The ionization energy is 7.55 eV for tantalum, 7.86 eV for tungsten, 7.83 eV for rhenium and 8.44 eV for osmium.